{"formula": "rhombohedral CoNi", "sg": "No. 166", "xc": "r2SCAN", "reflectance at a wavelength of 450 nm [%]": 64, "reflectance at a wavelength of 550 nm [%]": 64, "reflectance at a wavelength of 633 nm [%]": 67, "reflectance at a wavelength of 650 nm [%]": 68}
{"formula": "Fm-3m Ag(111) on F-43m AlSb(111)B, fit 2", "xc": "r2SCAN+rVV10", "closest atomic contact across the interface [angstrom]": 2.58, "dipole-induced potential shift at the interface [eV]": 0.476}
{"formula": "NbAs", "sg": "P4/nmm", "case": "on the lattice of HfAs", "xc": "HISS", "computed energy gap [eV]": 0.00, "measured": "unstrained NbAs (I41md): band gap = 0 eV (a metal, no gap)"}
{"formula": "tetragonal GaRhSc2", "sg": "No. 123", "xc": "r2SCAN", "Vzz(Sc) [×10²¹ V/m²]": 1.87, "Sc quadrupolar asymmetry parameter ηQ": 0.96, "Sc NQCC (absolute value) [MHz]": 9.94, "frequency of the uppermost Sc NQR line [MHz]": 1.92, "Vzz(Rh) [×10²¹ V/m²]": 1.62, "Rh quadrupolar asymmetry parameter ηQ": 0.00}
{"formula": "perovskite BiO3Sr", "xc": "r2SCAN+rVV10", "ρ [g/cm³]": 7.47, "decomposition energy ΔEd (compound minus competing phases) [meV atom⁻¹]": -11, "atomization energy per atom [eV atom⁻¹]": 4.67}
{"formula": "tetragonal AlNbO4", "sg": "No. 109", "case": "under +0.75% shear between [001] and [100]", "xc": "r2SCAN", "minimum optical phonon frequency ω_min at the Γ point (imaginary modes negative) [cm^-1]": 76.78}
{"formula": "monoclinic Sc3Se4", "sg": "No. 12", "xc": "r2SCAN", "elastic constant C11 [GPa]": 99.1, "elastic constant C12 [GPa]": 37.7, "elastic constant C13 [GPa]": 31.5, "elastic constant C22 [GPa]": 126, "elastic constant C23 [GPa]": 23.3, "elastic constant C33 [GPa]": 123}
{"formula": "HfTiNbPb", "sg": "P4mm", "xc": "HSE12", "bulk elastic modulus [GPa]": 129}
{"formula": "hexagonal Mn2N", "sg": "No. 194", "xc": "HISS", "minimum optical phonon frequency ω_min at the Γ point (imaginary modes negative) [cm^-1]": 141.3}
{"formula": "AuCd-type MoPt", "case": "biaxially strained by -0.8% in the (010) plane", "xc": "HSE06", "minimum optical phonon frequency ω_min at the Γ point (imaginary modes negative) [cm^-1]": 101.0}
{"formula": "triclinic C19H17NS", "sg": "No. 2", "xc": "r2SCAN+rVV10", "energy above the ground-state hull [meV atom⁻¹]": 174, "atomization energy per atom [eV atom⁻¹]": 5.10, "ρ [g/cm³]": 1.36}
{"formula": "trigonal Ca2F2Te", "sg": "No. 164", "case": "-1.5% equibiaxial strain in (11-20), other strain components zero", "xc": "r2SCAN", "CBM effective mass [m_e]": 0.56}
{"formula": "tetragonal AsBrO", "sg": "No. 129", "xc": "r2SCAN+D3(BJ)", "computed energy gap [eV]": 1.69}
{"formula": "triclinic C11H24Cl6Al2Te2", "sg": "No. 2", "xc": "rVV10", "formation energy [eV atom⁻¹]": -0.44}
{"formula": "tetragonal BaHfO4Sr", "sg": "No. 107", "xc": "HSE06", "computed Eg^dir [eV]": 5.33, "computed band-gap energy (incl. SOC) [eV]": 5.20, "computed direct band gap with SOC [eV]": 5.27}
{"formula": "trigonal Hf2S3Se3Zr", "sg": "No. 156", "case": "lattice fixed to that of ZrPt2S3Se3", "xc": "r2SCAN+D3(BJ)", "average distance from each atom to its closest neighbor [angstrom]": 2.562, "mean distance between the hafnium site and the 6 closest atoms [angstrom]": 2.578}
{"formula": "monoclinic N3S2SeY6", "sg": "No. 12", "xc": "r2SCAN", "yttrium 4d density of states at the Fermi energy per eV per yttrium atom": 0.56, "nitrogen 2p density of states at the Fermi energy per eV per nitrogen atom": 0.066, "selenium 4p density of states at the Fermi energy per eV per selenium atom": 0.078, "sulfur 3p density of states at the Fermi energy per eV per sulfur atom": 0.071}
{"formula": "orthorhombic Ge2PdRh", "sg": "No. 31", "xc": "r2SCAN", "optical dielectric constant (real part, 633 nm)": 11, "ε2 at 633 nm": 21}
{"formula": "Tl2RhW3O12", "sg": "C2/m", "xc": "r2SCAN", "computed energy gap [eV]": 0.00}
{"formula": "tetragonal AlPd2Pt", "sg": "No. 123", "case": "lattice fixed to that of PtPd2In", "xc": "HSE06", "computed energy gap [eV]": 0.00}
{"formula": "TiVN", "sg": "P21/c", "xc": "r2SCAN", "electronic DOS at the Fermi energy [per eV per atom]": 0.46}
{"formula": "orthorhombic Fe3Ti", "sg": "No. 63", "xc": "r2SCAN", "magnetic polarization J [T]": 1.28, "spin polarization ratio at the Fermi level [%]": -44}
{"formula": "rhombohedral Ba2C6MgN6O6", "sg": "No. 148", "case": "nitrogen on the oxygen site", "xc": "HSE06", "charge-state transition level (+2/+1) referenced to the VBM [eV]": 0.76, "charge-state transition level (+2/+1) under the CBM [eV]": 4.94, "charge-state transition level (+1/0) referenced to the VBM [eV]": 1.71, "charge-state transition level (+1/0) under the CBM [eV]": 3.99, "charge-state transition level (0/-1) referenced to the VBM [eV]": 2.80, "charge-state transition level (0/-1) under the CBM [eV]": 2.90}
{"formula": "triclinic C32H22Br2O2", "sg": "No. 2", "xc": "HSE06+D3(BJ)", "volume [Å³/atom]": 10.2, "measured": "volume = 10.48 Å³/atom (153 K, diffraction)"}
{"formula": "cubic Ba4Cu", "sg": "No. 221", "xc": "vdW-DF-C09", "minimum optical phonon frequency ω_min at the Γ point (imaginary modes negative) [cm^-1]": 29.71}
{"formula": "tetragonal B2Mo2W", "sg": "No. 127", "xc": "BEEF-vdW", "electronic DOS in a window of about ±0.2 eV centered on the Fermi energy [states/eV per atom]": 0.491}
{"formula": "orthorhombic Fe5Ni", "sg": "No. 65", "xc": "r2SCAN", "ε2^inter(0.5 eV)": 36, "ε2^inter(0.75 eV)": 30, "ε2^inter(1 eV)": 27, "ε2^inter(1.25 eV)": 24, "ε2^inter(1.5 eV)": 21, "ε2^inter(2 eV)": 17}
{"formula": "monoclinic CsO8P2Ta(001) slab", "sg": "No. 12", "case": "outermost layer half a layer of Cs, subsurface O, from the bulk band edges", "xc": "r2SCAN", "surface electron affinity (EA) [eV]": 1.84}
{"formula": "tetragonal InIr2SiSr2", "sg": "No. 99", "xc": "r2SCAN", "reflectance at a wavelength of 450 nm [%]": 39, "reflectance at a wavelength of 550 nm [%]": 49, "reflectance at a wavelength of 633 nm [%]": 48, "reflectance at a wavelength of 650 nm [%]": 49}
{"formula": "orthorhombic Bi2O7Ru", "sg": "No. 63", "xc": "r2SCAN+rVV10", "volume [Å³/atom]": 14.9}
{"formula": "SrHfO3", "sg": "Cmcm", "case": "electrons", "xc": "r2SCAN+SOC", "thermopower at 300 K for a doping level of 1e+18 cm⁻³ [uV/K]": -451, "thermopower at 300 K for a doping level of 1e+19 cm⁻³ [uV/K]": -258, "thermopower at 300 K for a doping level of 1e+20 cm⁻³ [uV/K]": -101, "thermopower at 300 K for a doping level of 1e+21 cm⁻³ [uV/K]": -41}
{"formula": "monoclinic BaInLaO4", "sg": "No. 14", "xc": "r2SCAN", "G-modulus [GPa]": 46.6, "tensile modulus [GPa]": 122, "Poisson's ratio σ": 0.31, "ρ [g/cm³]": 6.62, "bulk modulus under hydrostatic loading [GPa]": 109, "Ranganathan–Ostoja-Starzewski anisotropy index": 0.33}